Calculated properties

orthorhombic Pd5Fe in Cmmm
functional: DFT-r2SCAN
total magnetic moment per atom: 0.88 μ_B/atom

roquesite (InCuS2)
functional: r2SCANh
cell volume per atom: 21.2 Å³/atom
lab value: volume 21.20 Å³/atom (diffraction)

tetragonal Ag4ZrMg3 in P4/mmm
functional: DFT-r2SCAN
ρ_ph(300 K) in the ab plane: 28.31 uOhm cm
e-ph resistivity at 300 K (I ∥ c): 20.73 uOhm cm
electron-phonon coupling constant λ: 0.425
mean free path of electrons at 300 K: 6.225 nm

trigonal FeBPO6H2 in P3221
functional: r2SCAN+U
shortest H–O distance: 0.97 Å
shortest B–O distance: 1.45 Å
shortest P–O distance: 1.52 Å
shortest Fe–O distance: 2.10 Å

hexagonal MnLa4OSe6 in P63mc
functional: DFT-r2SCAN
O quadrupolar coupling constant C_Q (absolute value): 0.537 MHz
highest-frequency O NQR line: 0.161 MHz

orthorhombic VZr2SrN5 in Imm2
functional: DFT-r2SCAN
ρ_calc: 5.89 g/cm³
E_compound − E_competing phases: 91 meV atom⁻¹
cohesive energy (E_coh): 6.09 eV/atom

monoclinic BiCd3ClI2 in Pm
functional: HSE12s
minimum optical phonon frequency ω_min at the Γ point (imaginary modes negative): 21.16 cm⁻¹

cubic Bi6Sr4O19 in I23, CB electrons
functional: r2SCAN with spin–orbit coupling
remark: The undoped crystal's own electrons and holes change the coefficient by 10 μV/K or more up to 10¹⁹ per cm³ at 900 K, and the second set's often at heavier doping and lower temperature too. Those values hang on the gap, and on giving electrons and holes the same relaxation time. r2SCAN usually makes a gap too narrow. HSE06 gives these bands a gap of 1.57 eV
thermoelectric power (TEP) at 900 K with doping of 1e+18 per cubic centimetre: -377 uV/K
thermoelectric power (TEP) at 900 K with doping of 1e+19 per cubic centimetre: -309 uV/K
thermoelectric power (TEP) at 900 K with doping of 1e+20 per cubic centimetre: -144 uV/K

tetragonal MoVTa in P4/nmm
functional: DFT-r2SCAN
density of states at the Fermi energy including spin-orbit interaction: 1.03 per eV per atom

stibnite Sb2S3 in Pnma, Sb on S's site, site 4c at 0.38 0.25 0.56, in the growth that favours it most
functional: r2SCAN+rVV10 with HSE06 band edges
formation energy for E_F in the middle of the band gap: 0.86 eV

rhombohedral Ga4Pd2RhBa in R-3m
functional: DFT-r2SCAN
bandwidth of hyperbolic dispersion: 0.00 eV
average interband contribution to Im(ε) in the 800–2500 nm range: 26

cubic In12Mg17 in I-43m
functional: DFT-r2SCAN
ε″ (interband, 3 eV): 6.1
ε″ (interband, 5 eV): 1.1

IrSbTe in Pca21
functional: DFT-r2SCAN
mean Bader charge on iridium atoms: -0.62 e
mean Bader charge on antimony atoms: 0.57 e
mean Bader charge on tellurium atoms: 0.05 e

monoclinic PtPd4Zr2 in C2/m
functional: DFT-r2SCAN
shortest Zr–Pt distance: 2.76 Å
shortest Zr–Pd distance: 2.79 Å
Pd–Pd nearest-neighbor distance: 2.81 Å

monoclinic KHAs2O6 in P21/c
functional: DFT-r2SCAN
ΔH_f: -1.46 eV/atom

tetragonal SnO(001)/scheelite-type CaZnF4(001)
functional: r2SCAN+rVV10 with HSE06 band edges
valence-band edge of the film above that of the substrate: 5.91 eV
conduction-band edge of the film above that of the substrate: -1.67 eV

monoclinic GaSc6S5 in C2/m
functional: DFT-r2SCAN
electron occupation of the 3p subshell per sulfur atom: 4.8
occupied S 3p band center relative to the Fermi level: -5.40 eV

orthorhombic ZrAg2Rb2Se4 in C222, P = 1 GPa
functional: DFT-HSE06
longest Se bond length in the first coordination shell: 2.677 Å
(V − V_0)/V_0: -4.364 %

orthorhombic WGa2MnO8 in Cmmm, for T = 600 K
functional: r2SCAN+U
phonon frequency below which 50% of the heat is carried: 107 cm⁻¹
phonon frequency below which 90% of the heat is carried: 388 cm⁻¹

monoclinic Cu2GeS3 in Cc, (010)-plane biaxial strain: +1.5%
functional: DFT-PBEsol
minimum optical phonon frequency ω_min at the Γ point (imaginary modes negative): 68.13 cm⁻¹

tetragonal CuIrO4 in I41md
functional: DFT-PBEsol
cell volume per atom: 10.1 Å³/atom

tetragonal Fe3Zr8Ge in P422
functional: DFT-PBEsol
minimum optical phonon frequency ω_min at the Γ point (imaginary modes negative): 62.18 cm⁻¹

Bi2GaSnTe6 in P-3m1
functional: r2SCAN+rVV10
cell volume per atom: 33.2 Å³/atom

hexagonal SnTa4C2As in P-6m2
functional: DFT-r2SCAN
CIELAB lightness L*: 77
CIE a*: 1
b* (CIELAB color): 2
CIELAB chroma C*: 2